Calculated properties

Compound  Space group  Case  Theory  Remark  Result  lab value
Cu2MnSn  Fm-3m  spins parallel  HSE06  -  largest atomic spin magnetic moment 4.173 μ_B  Cu2MnSn (Heusler, Fm-3m): ordered moment = 4.1 μB (for Mn)
Ce₂CN₂O₂  P3̄m1, no. 164  -  r2SCAN  -  largest atomic spin magnetic moment 0.959 μ_B  -
Ca6VS4O4  I4/mmm  -  HSE06  -  largest atomic spin magnetic moment 1.026 μ_B  -
Mo₃Ni₂O₈  P6₃mc, no. 186  -  PBEsol+U  -  largest atomic spin magnetic moment 1.819 μ_B  ordered moment = 1.1 μB (hexagonal, polar honeycomb M2Mo3O8 type, single crystal, for Ni, 2 K, single-crystal neutron diffraction)
Ba2MnB2O6  C2/m  (100) surface, 12.5 Å film  PBEsol  not the ground state  largest atomic spin magnetic moment 4.286 μ_B  -
MnCu₂SiSe₄  I4̄2m, no. 121  -  rMGGAC  -  largest atomic spin magnetic moment 4.453 μ_B  -
ZrVI6  P-31m  -  HSE06+SOC  not the ground state  largest atomic spin magnetic moment 2.594 μ_B; maximum on-site orbital magnetic moment (absolute value) 0.022 μ_B  -
CuGeF₄  C2/c, no. 15  -  PBE0  -  largest atomic spin magnetic moment 0.826 μ_B  -
H₄MnAs₃NS₆  R3, no. 146  (0001) in-plane biaxial strain of +2.25%  BLYP  -  largest atomic spin magnetic moment 4.469 μ_B  -
CuBa₂Si₂O₇  P4̄2₁m, no. 113  at 6 gigapascals  r2SCAN+rVV10  -  largest atomic spin magnetic moment 0.700 μ_B  -
InHgMoF₆  P312, no. 149  -  optB86b-vdW+U+SOC  -  largest atomic spin magnetic moment 0.769 μ_B; maximum on-site orbital magnetic moment (absolute value) 0.055 μ_B  -
CeRbS₂  R3̄m, no. 166  -  B3PW91  -  largest atomic spin magnetic moment 0.982 μ_B  -